DFT results

Cs5P5Se12 in P-4
functional: r²SCAN
E_f: -0.74 eV atom⁻¹

Bi3SbTe6 in Cm, no. 8
functional: LDA
remark: doubtful: it includes the strain energy of another functional's geometry
E_f: -0.14 eV atom⁻¹

C16H15Cl2NO2S in P-1, no. 2
functional: r²SCAN+rVV10
E_f: -0.12 eV atom⁻¹

TcSrO3 in Pnma, no. 62
functional: r²SCAN
E_f: -2.43 eV atom⁻¹

HfTaC in P3m1
functional: r²SCAN
E_f: -0.68 eV atom⁻¹

AlTiAu2 in Fm-3m, no. 225
functional: r²SCAN
E_f: -0.46 eV atom⁻¹

ordered ZrIn0.8Ga0.2 in P4/mmm, no. 123
functional: r²SCAN
E_f: -0.47 eV atom⁻¹

NbTaTi2N4 in P3m1, no. 156
functional: WC
remark: doubtful: it includes the strain energy of another functional's geometry
E_f: -1.19 eV atom⁻¹

Mo0.85Hf0.15Se2 in R3m, random alloy
functional: r²SCAN+rVV10
E_f: -0.80 eV atom⁻¹

gallium nitride in P42/mnm, no. 136
functional: MACE-MPA-0 (machine-learned potential)
E_f: -0.48 eV atom⁻¹
expt.: GaN (P63mc): formation enthalpy = -160 kJ/mol, or -0.81 eV/atom (298 K, thermochemical tables)

Cu2Sr2TeO6Br2 in P21/c, no. 14
functional: r²SCAN+U
E_f: -1.78 eV atom⁻¹

Cu3CdY2 in P4mm, no. 99
functional: HSE06
remark: doubtful: it includes the strain energy of another functional's geometry
E_f: -0.20 eV atom⁻¹

PdCoFe2N in P4/mmm, no. 123
functional: r²SCAN
E_f: -0.14 eV atom⁻¹

β-mercuric chromate
functional: r²SCAN
E_f: -1.32 eV atom⁻¹

Hg3Bi2S2Cl8 in C2/m, no. 12
functional: r²SCAN+D4
E_f: -0.93 eV atom⁻¹

Ba2Mg12Al7 in P-3
functional: r²SCAN
E_f: -0.03 eV atom⁻¹

AlCu3Ca4 in Cm, no. 8
functional: r²SCAN
E_f: -0.12 eV atom⁻¹

Pb2Sn2SSe3 in P3m1, no. 156
functional: SOGGA11
E_f: -0.33 eV atom⁻¹

Sr2GeBr6 in P21/c, no. 14
functional: r²SCAN+rVV10
E_f: -1.79 eV atom⁻¹

Hg2Rh2Ba3 in C2/m, no. 12
functional: r²SCAN
E_f: -0.43 eV atom⁻¹

ZrRuCoGa in F-43m
functional: PET-OMat-S (machine-learned potential)
E_f: -0.50 eV atom⁻¹

Rb2TlCeSe4 in P2/m
functional: r²SCAN+rVV10
E_f: -1.34 eV atom⁻¹

rhombohedral boron nitride
functional: optB86b-vdW
E_f: -1.35 eV atom⁻¹
expt.: formation enthalpy = -247.6 kJ/mol (r-BN (rhombohedral), 298 K, derived from measured w-BN to r-BN transformation enthalpy, transformation enthalpy calorimetry)

TaTi4N4 in I4/m, no. 87
functional: r²SCAN
E_f: -1.70 eV atom⁻¹

carbon tetrafluoride in C2/c, no. 15
functional: r²SCAN+rVV10
E_f: -2.04 eV atom⁻¹

Mo3WSe12 in P-1
functional: LDA
E_f: -0.22 eV atom⁻¹

Tl3Al2P3O12 in Pnma, no. 62
functional: r²SCAN
E_f: -2.40 eV atom⁻¹

V4MgO9 in P4/n, no. 85
functional: r²SCAN+U
E_f: -2.52 eV atom⁻¹

TbGdCl6 in C2, no. 5
functional: r²SCAN+rVV10
E_f: -2.65 eV atom⁻¹

GaPt4Ge in P4/mmm, no. 123
functional: r²SCAN
E_f: -0.52 eV atom⁻¹

SnCu2MgTe4 in I-42m, no. 121
functional: r²SCAN
E_f: -0.39 eV atom⁻¹

CoCr3Nb2 in R-3m, no. 166
functional: MACE-MPA-0 (machine-learned potential)
E_f: -0.08 eV atom⁻¹